Q: What does HSE06 give for Li2CdFeF6 (P1)?
A: The theoretical lowest direct bandgap is 2.79 eV.

Task: estimate the HSE06 result for AlAm3S6 (Cmc21).
Answer: theoretical lowest direct bandgap 1.66 eV

Task: estimate the HSE06 result for RbScSnI6 (P312).
Answer: theoretical lowest direct bandgap 2.97 eV, bandgap calculated with spin–orbit coupling (SOC) 2.73 eV and theoretical lowest direct bandgap including spin-orbit interaction 2.78 eV

Q: What does CAM-B3LYP give for crocoite (lead chromate) (on the r2SCAN structure)?
A: The theoretical lowest direct bandgap is 5.80 eV.
Experiment gives it a band gap of 2.3 eV (monazite, monoclinic P21/n, optical absorption).

Task: estimate the HSE06 result for NaTlTcBr6 (P-31c).
Answer: theoretical lowest direct bandgap 1.97 eV

Q: What does r2SCAN+rVV10 give for Ba5Cd2Sb4O2 (C2/m)?
A: The theoretical lowest direct bandgap is 0.21 eV and the bandgap calculated with spin–orbit coupling (SOC) is 0.12 eV.

Task: estimate the HISS result for HgIn2S4 (Fd-3m) (on the r2SCAN structure).
Answer: theoretical lowest direct bandgap 2.23 eV
Experiment gives it a smallest direct gap of 1.75 eV (optical reflection).

Q: What does HSE06 give for CuAsS2 (Pnma)?
A: The theoretical lowest direct bandgap is 1.20 eV and the bandgap calculated with spin–orbit coupling (SOC) is 1.15 eV.

Task: estimate the HSE06 result for BeB12N2 (R-3m).
Answer: theoretical lowest direct bandgap 3.84 eV

Task: estimate the HSE06 result for ReGaGe (I4mm).
Answer: theoretical lowest direct bandgap 0.89 eV, bandgap calculated with spin–orbit coupling (SOC) 0.29 eV and theoretical lowest direct bandgap including spin-orbit interaction 0.47 eV